Calculated properties

r2SCAN run on Sc6PtSe2 [P-62m] finished: hull distance = 101 meV/atom, cohesive energy = 4.94 eV/atom, total density of states (TDOS) at EF = 1.01 per eV per atom, Sommerfeld parameter γ from the bare DOS at EF = 21.51 mJ/(mol K²), mass per unit volume = 5.69 g/cm³, heat of formation with spin-orbit effects included = -1.068 eV/atom
a learned potential, harmonic, at constant volume, without any electrons' part, on a structure that the potential relaxed and DFT didn't run on BaSrGaSbO6 [F-43m] finished: harmonic heat capacity at 298 K by a learned potential = 200 J/(mol K)
PBEsol+DMFT run on TiZr2Ga2 [P4/mbm] finished: electronic specific-heat coefficient γ = 26.700 mJ/(mol K²)
PBEsol+DMFT run on ScCo2Sn [Fm-3m], (001) biaxial strain, ε = +3% finished: electronic specific-heat coefficient γ = 27.180 mJ/(mol K²)
r2SCAN run on Ti4NiN2 [Cmcm] finished: hull distance = 0.0 meV/atom, cohesive energy = 6.04 eV/atom, total density of states (TDOS) at EF = 0.58 per eV per atom, Sommerfeld parameter γ from the bare DOS at EF = 9.59 mJ/(mol K²), mass per unit volume = 5.61 g/cm³
r2SCAN run on SrAuP [P-6m2] finished: 298.15 K entropy = 118.41 J/(mol K)
r2SCAN run on Cu4ZnAl [C2/m] finished: hull distance = 25 meV/atom, cohesive energy = 3.59 eV/atom, total density of states (TDOS) at EF = 0.26 per eV per atom, Sommerfeld parameter γ from the bare DOS at EF = 3.66 mJ/(mol K²), mass per unit volume = 7.85 g/cm³
PBEsol+DMFT run on TiMoFe [Imma] finished: electronic specific-heat coefficient γ = 8.643 mJ/(mol K²)
PBEsol+DMFT at 600 K with a fixed double counting run on La2Ni2In [Pbam] finished: share of the density of states projected onto magnetic ions at the poorer gap edge in dynamical mean-field theory (0 if there is no gap or a wide band sets it) = 0.00 %, electronic heat capacity coefficient by DMFT = 8.5 mJ/(mol K²); vs experiment: La2Ni2In (P4/mbm): Sommerfeld coefficient 13 mJ/(mol K²) (from 1 to 4 K, from the heat capacity, on single crystals)
r2SCAN+rVV10 run on melt-quenched amorphous Sb33Te31S36 (at.%) (remark: a learned potential made the glass) finished: phonon entropy at 300 K = 5.18 k_B per atom, zero-point vibrational energy = 25.3 meV/atom
r2SCAN run on La2Pt4GaGe3 [P-4m2] finished: hull distance = 0.0 meV/atom, cohesive energy = 5.56 eV/atom, total density of states (TDOS) at EF = 0.50 per eV per atom, Sommerfeld parameter γ from the bare DOS at EF = 11.7 mJ/(mol K²), mass per unit volume = 11.49 g/cm³, heat of formation with spin-orbit effects included = -1.039 eV/atom
r2SCAN run on Ta4Nb4W [I4/mmm] finished: hull distance = 3 meV/atom, cohesive energy = 7.31 eV/atom, total density of states (TDOS) at EF = 1.13 per eV per atom, Sommerfeld parameter γ from the bare DOS at EF = 24.03 mJ/(mol K²), mass per unit volume = 13.3 g/cm³, heat of formation with spin-orbit effects included = -0.028 eV/atom
r2SCAN run on TaWAl2 [Pm] finished: hull distance = 100 meV/atom, cohesive energy = 5.95 eV/atom, total density of states (TDOS) at EF = 0.36 per eV per atom, Sommerfeld parameter γ from the bare DOS at EF = 3.44 mJ/(mol K²), mass per unit volume = 10.98 g/cm³, heat of formation with spin-orbit effects included = -0.172 eV/atom
PBEsol+DMFT run on IrRh [Pmmn] finished: electronic specific-heat coefficient γ = 5.714 mJ/(mol K²)
PBEsol+DMFT run on BaLaTi2O6 [P4/mmm], external pressure of 15 GPa finished: electronic specific-heat coefficient γ = 9.82 mJ/(mol K²)
r2SCAN, quasi-harmonic to first order, at constant pressure, with the electrons' part, if any run on La6MoO12 [R-3] finished: r2SCAN-calculated heat capacity Cp at 300 K = 403 J/(mol K)
r2SCAN+rVV10 run on LiAgRuBr6 [P-31c] finished: hull distance = 8 meV/atom, cohesive energy = 2.93 eV/atom, total density of states (TDOS) at EF = 0.35 per eV per atom, Sommerfeld parameter γ from the bare DOS at EF = 7.38 mJ/(mol K²), mass per unit volume = 5.15 g/cm³
r2SCAN+U run on MnZrSnO6 [P42nm] finished: 50 K vibrational entropy = 6.3 J/(mol K), 100 K vibrational entropy = 30.6 J/(mol K), 200 K vibrational entropy = 93.6 J/(mol K), 298 K vibrational entropy = 152.1 J/(mol K), 600 K vibrational entropy = 284.4 J/(mol K), 1000 K vibrational entropy = 393.3 J/(mol K)
PBEsol+DMFT run on Hf4MnCu [P4/mmm], +1% [100] uniaxial strain, lateral dimensions fixed finished: electronic specific-heat coefficient γ = 33.516 mJ/(mol K²)
PBEsol+DMFT run on (0001)-oriented Nb2Co3Zn2 surface [R-3m], film 12.6 angstroms in thickness finished: electronic specific-heat coefficient γ = 14.693 mJ/(mol K²)
r2SCAN run on CsZn3F9 [P6/mmm] finished: hull distance = 21 meV/atom, cohesive energy = 3.30 eV/atom, total density of states (TDOS) at EF = 0.36 per eV per atom, Sommerfeld parameter γ from the bare DOS at EF = 11.2 mJ/(mol K²), mass per unit volume = 4.53 g/cm³
r2SCAN run on Nb5Fe4P4 [I4/m] finished: hull distance = 1 meV/atom, cohesive energy = 5.71 eV/atom, total density of states (TDOS) at EF = 0.48 per eV per atom, Sommerfeld parameter γ from the bare DOS at EF = 14.7 mJ/(mol K²), mass per unit volume = 7.59 g/cm³
PBEsol+DMFT run on Nb2VS6 [P-31m] finished: electronic specific-heat coefficient γ = 40.032 mJ/(mol K²)
PBEsol+DMFT run on MoTe2 [P21/m], at 1 GPa finished: electronic specific-heat coefficient γ = 3.309 mJ/(mol K²)
r2SCAN run on PdSbS [Pca21] finished: hull distance = 29 meV/atom, cohesive energy = 3.62 eV/atom, total density of states (TDOS) at EF = 0.52 per eV per atom, Sommerfeld parameter γ from the bare DOS at EF = 3.66 mJ/(mol K²), mass per unit volume = 7.09 g/cm³, heat of formation with spin-orbit effects included = -0.413 eV/atom
r2SCAN run on YbMnRhGe2 [I-4m2] finished: hull distance = 9 meV/atom, cohesive energy = 4.41 eV/atom, total density of states (TDOS) at EF = 1.01 per eV per atom, Sommerfeld parameter γ from the bare DOS at EF = 11.90 mJ/(mol K²), mass per unit volume = 9.02 g/cm³, heat of formation with spin-orbit effects included = -0.729 eV/atom
r2SCAN run on Y6Cu2Ga [Immm] finished: hull distance = 27 meV/atom, cohesive energy = 4.19 eV/atom, total density of states (TDOS) at EF = 0.75 per eV per atom, Sommerfeld parameter γ from the bare DOS at EF = 15.84 mJ/(mol K²), mass per unit volume = 5.23 g/cm³
PBEsol+DMFT run on Cd4Cu2S5O [C2/m], at 10 GPa finished: electronic specific-heat coefficient γ = 3.14 mJ/(mol K²)
r2SCAN run on La5Ni2Bi [I4/mcm] finished: hull distance = 57 meV/atom, cohesive energy = 4.36 eV/atom, total density of states (TDOS) at EF = 0.89 per eV per atom, Sommerfeld parameter γ from the bare DOS at EF = 16.72 mJ/(mol K²), mass per unit volume = 7.31 g/cm³, heat of formation with spin-orbit effects included = -0.446 eV/atom
r2SCAN+rVV10 run on melt-quenched amorphous Si0.67La0.19Al0.14O0.56N0.85 (remark: a learned potential made the glass) finished: phonon entropy at 300 K = 1.70 k_B per atom, zero-point vibrational energy = 96.9 meV/atom
r2SCAN run on Y8CSe3S4 [R-3m] finished: hull distance = 26 meV/atom, cohesive energy = 5.75 eV/atom, total density of states (TDOS) at EF = 0.40 per eV per atom, Sommerfeld parameter γ from the bare DOS at EF = 15.2 mJ/(mol K²), mass per unit volume = 5.19 g/cm³
r2SCAN run on Li8TaNb7O24 [R3] finished: 50 K vibrational entropy = 24 J/(mol K), 100 K vibrational entropy = 132 J/(mol K), 200 K vibrational entropy = 424 J/(mol K), 298 K vibrational entropy = 696 J/(mol K), 600 K vibrational entropy = 1288 J/(mol K), 1000 K vibrational entropy = 1772 J/(mol K)